At the PBEsol level, LiInTe₂ in P3̄m1 shows a shear modulus (Hill average) of 15.00 GPa, a Young's modulus (Hill average) of 39.49 GPa, an elastic constant C11 of 68.05 GPa, an elastic constant C12 of 31.68 GPa, an elastic constant C13 of 19.88 GPa and an elastic constant C33 of 50.46 GPa.
According to WC, Co₂CrGaO₆ in R3 (under biaxial strain of -1.6% in the (0001) plane) has a net moment of 0.30 μB/atom.
According to r2SCAN, SrCoN₃ in C2/m (at a temperature of 300 K) has a median speed (heat carriers along the worst direction) of 1.5 km/s.
At the r2SCAN + spin-orbit coupling level, Li6Nb2O7 in P-1 (remark: The undoped crystal's own electrons and holes change the coefficient by 10 μV/K or more up to 10¹⁹ per cm³ at 600 K and up to 10²⁰ at 900 K, and the second set's often at heavier doping and lower temperature too. Those values hang on the gap, and on giving electrons and holes the same relaxation time. r2SCAN usually makes a gap too narrow. HSE06 gives these bands a gap of 1.28 eV) shows a undoped Seebeck coefficient (300 K) of 42 μV/K, a undoped Seebeck coefficient (600 K) of 50 μV/K and a undoped Seebeck coefficient (900 K) of 59 μV/K.
According to HSE06, Y₃SbO₇ in Cmcm has a theoretical band gap of 4.86 eV.
According to r2SCAN, antimony-121 Mössbauer spectra of Pt₃BiSbSe₂ in C2/m has an isomer shift against InSb (Sb) of -1.70 mm/s, a quadrupole coupling (Sb) of 2.67 mm/s, a field gradient Vzz (Sb) of -6.08 ×10²¹ V/m² and a field gradient's asymmetry (Sb) of 0.04.
At the r2SCAN level, NaAgPtF₆ in P3̄1c shows a mean electron mass of 3.10 m_e.
At the r2SCAN level, SrPt₂InGe in P4/nmm shows a density of 10.4 g/cm³.
According to r2SCAN, BaIr3Ge2 in P6/mmm has an elastic constant (C11) of 264 GPa, an elastic constant (C12) of 78.8 GPa, an elastic constant (C13) of 124 GPa, an elastic constant (C33) of 319 GPa and an elastic constant (C44) of 83.5 GPa.
At the HSE06 level, As substituting for Si (AsSi) in Ba₃SiO₅ in I4/mcm shows a transition level above valence band (+1/-1) of 3.06 eV and a transition level below conduction band (+1/-1) of 1.96 eV.
According to HSE06, Fe₃Sc₅O₁₂ in P31m has a theoretical least direct gap of 3.07 eV.
At the HSE06 level, CaLaAgS₃ in Pnma shows a theoretical least direct gap of 2.67 eV and a theoretical band gap with spin-orbit coupling of 2.63 eV.
At the revPBE level, B2 YAg shows a lattice constant a of 3.675 Å. In the lab, it shows a = 3.61 Å (diffraction).
According to r2SCAN, Ba₂AgCuS₂F₂ in P4̄m2 has a distance to the next valence band of 0.00 eV.
According to r2SCAN, Sr₅In₂Bi in I4/mcm has a net moment of 0.28 μB/atom.
At the r2SCAN level, IrAlS in Pmn2₁ shows a hole mass (harmonic mean over directions) of 0.479 m_e.
At the r2SCAN level, Rb₃LiCd₂F₉ in P3̄m1 shows a mean field temperature of 211 K, a Curie Weiss temperature of 208 K and a magnon bandwidth of 1580 meV.
According to r2SCAN, ZnTa₂O₆ in P4₂/mnm (uniaxial [001] strain of +1.5%) has a lowest optical phonon at the zone centre (negative if imaginary) of 27.79 cm⁻¹, a mean electronic relative permittivity of 5.118, a long-wavelength refractive index (mean over directions) of 2.262 and a birefringence (extraordinary less ordinary index) of 0.086.
According to r2SCAN + spin-orbit coupling, Na₂AgSb in Cmcm (remark: The undoped crystal's own electrons and holes change the coefficient by 10 μV/K or more up to 10¹⁸ per cm³ at 900 K, and the second set's often at heavier doping and lower temperature too. Those values hang on the gap, and on giving electrons and holes the same relaxation time. r2SCAN usually makes a gap too narrow. HSE06 gives these bands a gap of 0.99 eV) has a undoped Seebeck coefficient (a, 600 K) of 3 μV/K, a undoped Seebeck coefficient (a, 900 K) of -163 μV/K, a undoped Seebeck coefficient (b, 600 K) of -628 μV/K, a undoped Seebeck coefficient (b, 900 K) of -343 μV/K, a undoped Seebeck coefficient (c, 600 K) of -36 μV/K and a undoped Seebeck coefficient (c, 900 K) of -131 μV/K.
At the Stillinger-Weber (force field) level, Zn₆S₂Te₃Se in P1 shows a transverse speed of sound in a polycrystal of 2.564 km/s and an elastic Debye temperature of 294.0 K.
According to r2SCAN, ScGeSe in P4/nmm has a highest phonon energy of 32 meV.
At the r2SCAN level, V₅W₁₁ in P4/mmm shows an interband ε2 (0.5 eV) of 43, an interband ε2 (0.75 eV) of 32, an interband ε2 (1 eV) of 32, an interband ε2 (1.25 eV) of 34, an interband ε2 (1.5 eV) of 30 and an interband ε2 (2 eV) of 24.
At the r2SCAN level, HfMn₄B₂ in Cmmm shows an elastic constant (C11) of 258 GPa, an elastic constant (C12) of 101 GPa, an elastic constant (C13) of 119 GPa, an elastic constant (C22) of 370 GPa, an elastic constant (C23) of 37.9 GPa and an elastic constant (C33) of 267 GPa.
At the r2SCAN level, LaNi3Al2 in P6/mmm shows an interband ε2 (0.5 eV) of 58, an interband ε2 (0.75 eV) of 41, an interband ε2 (1 eV) of 28, an interband ε2 (1.25 eV) of 22, an interband ε2 (1.5 eV) of 17 and an interband ε2 (2 eV) of 11.